Computed values

crystal; space group; system; method; remark; harmonic phonon specific heat Cph at 298 K using the r2SCAN functional [J/(mol K)]; measured
BeB2O4; R-3; -; r²SCAN, harmonic, at constant volume; -; 78.4; -
LuAl; Pm-3m; -; r²SCAN, harmonic, at constant volume; -; 46.8; -
W3Si4; I4/mmm; -; r²SCAN, harmonic, at constant volume; -; 150.5; -
strontium peroxide (SrO2); I4/mmm; -; r²SCAN, harmonic, at constant volume; -; 63.9; heat capacity = 69 J/(mol K) (298 K)
hexagonal La2O3; P-3m1; -; r²SCAN, harmonic, at constant volume; -; 107.5; heat capacity = 108.8 J/(mol K) (298.15 K, evaluated compilation)
Cs2AuBr5; I4mm; -; r²SCAN+rVV10, harmonic, at constant volume; -; 195.2; -
V3Co2PN; P4/mmm; -; r²SCAN, harmonic, at constant volume; -; 149.8; -
pyrochlore cadmium pyrotantalate (Cd2Ta2O7); -; -; r²SCAN, harmonic, at constant volume; -; 219; -
OsSi2P4; Pc; -; r²SCAN, harmonic, at constant volume; -; 139.3; -
KZr2Se4; Cmcm; -; r²SCAN+rVV10, harmonic, at constant volume; -; 167.3; -
Tm7TiTa8C16; P-1; -; r²SCAN, harmonic, at constant volume; -; 608; -
Nb3P; I-4; -; r²SCAN, harmonic, at constant volume; -; 90.8; -
Ti2AlC MAX phase; P6_3/mmc; element: Al; r²SCAN, harmonic, at constant volume; -; 77.6; heat capacity = 78 J/(mol K) (ceramic, 298 K)
Y3HfN4; Cmmm; -; r²SCAN, harmonic, at constant volume; -; 162.4; -
Co2AlGe2; P3m1; -; r²SCAN+rVV10, harmonic, at constant volume; -; 112.5; -
Ni2Se; Cmcm; -; r²SCAN+rVV10, harmonic, at constant volume; -; 69.3; -
AgSbTe; Pnma; -; r²SCAN+rVV10, harmonic, at constant volume; -; 72.9; -
germanium monosulfide (GeS); Cmcm; -; r²SCAN+rVV10, harmonic, at constant volume; -; 44.4; GeS (Pnma): heat capacity = 47.4 J/(mol K) (298 K)
SrFe31; Fm-3m; -; r²SCAN, harmonic, at constant volume; -; 736; -
ferrite (iron) (Fe); -; -; r²SCAN, harmonic, at constant volume; -; 22.7; heat capacity = 25.1 J/(mol K) (α, 298.2 K)
Sc8Sb4S3; C2/m; -; r²SCAN, harmonic, at constant volume; -; 351; -
Cu3Sn; P6_3/mmc; -; r²SCAN, harmonic, at constant volume; -; 96.0; Cu3Sn (phase not stated): heat capacity = 101 J/(mol K) (298 K)
carbon dioxide (CO2); P4_2/mnm; -; r²SCAN+rVV10, harmonic, at constant volume; relaxed again to a volume 8% smaller than its try's; 48.9; -
Ag2GeTeS2; Imm2; -; r²SCAN, harmonic, at constant volume; -; 140.4; -
BiMgNi2O6; R3; -; r²SCAN+rVV10, harmonic, at constant volume; -; 194; -
Y16PtSi11; P-4; -; r²SCAN, harmonic, at constant volume; -; 652; -
Sc7HfIr16Al8; Fm-3m; -; r²SCAN, harmonic, at constant volume; -; 726; -
Na2Sn4O9; P-3c1; element: Na; r²SCAN+rVV10, harmonic, at constant volume; -; 286; -
Cu5Sn; F-43m; -; r²SCAN, harmonic, at constant volume; -; 142.8; -
Zn2Co3IrS8; P-43m; -; r²SCAN, harmonic, at constant volume; -; 301; -
Hf2TeSe; P-6m2; element: Te; r²SCAN+rVV10, harmonic, at constant volume; -; 95.2; -
rock-salt ScBi; Fm-3m; -; r²SCAN, harmonic, at constant volume; -; 48.0; -